BaTi2O5 [Pnma], +1.6% uniaxial strain along [010], other dimensions held
functional: HSE06
calculated minimum direct band gap: 4.639 eV

Cs2NaInI4 [P2/m], +3% biaxial strain in the (001) plane, other dimensions held
functional: PBEsol
calculated minimum direct band gap: 2.814 eV

Cd2Pb3SnS6 [P3m1]
functional: r2SCANh
calculated minimum direct band gap: 1.118 eV

BeZnTe2 [P-4m2], (001) in-plane biaxial strain of -1.5%
functional: HSE06@PBE
calculated minimum direct band gap: 2.769 eV

BaZrN2 [P4/nmm], +3% uniaxial strain along [001]
functional: HSE06
calculated minimum direct band gap: 2.193 eV
harmonic mean of the directional hole effective masses: 0.533 m_0
energy difference ΔE with respect to the unstrained lattice: 4.383 meV/atom
longitudinal stress in uniaxial tension (+) or compression (−): 2.557 GPa
expt.: unstrained BaZrN2 (P4/nmm): smallest direct gap 1.99 eV (298 K, diffuse reflectance)

ordered Sn0.1Si0.3Ge0.6 [Cm]
functional: HSE06
calculated minimum direct band gap: 1.179 eV

NaAgCl6 [R-3]
functional: PBEsol
calculated minimum direct band gap: 0.415 eV

Ga3AlBP5 [Imm2]
functional: HSE06
calculated minimum direct band gap: 1.455 eV

Sc2InGaN4 [Amm2], -3.6% uniaxial strain along [100]
functional: PBE0
calculated minimum direct band gap: 3.665 eV

Ruddlesden-Popper Ba2ZrO4 [I4/mmm]
functional: HSE06
calculated minimum direct band gap: 4.820 eV

K2SrCd2O4 [C2/m], (010) facet, 7.4-Å-thick slab
functional: HSE06
calculated minimum direct band gap: 2.821 eV

Hf2SnS6 [P-3m1], under 1.5 GPa pressure
functional: optB88-vdW
calculated minimum direct band gap: 1.625 eV

ordered Sc0.25Ga0.25Al0.5N [P3m1], uniaxial [0001] strain of -1.5%, laterally clamped
functional: HSE06
calculated minimum direct band gap: 4.428 eV

tellurium disulfide (TeS2) [P6_3/mmc]
functional: r2SCAN+D3(BJ)
calculated minimum direct band gap: 1.108 eV

MgPb3Sn2Se6 [P3m1]
functional: PBE0
remark: doubtful
calculated minimum direct band gap: 0.885 eV

PbGeSi4 [P3m1]
functional: MS2
remark: doubtful: the gap is so narrow that the bands may be crossed or inverted
calculated minimum direct band gap: 0.175 eV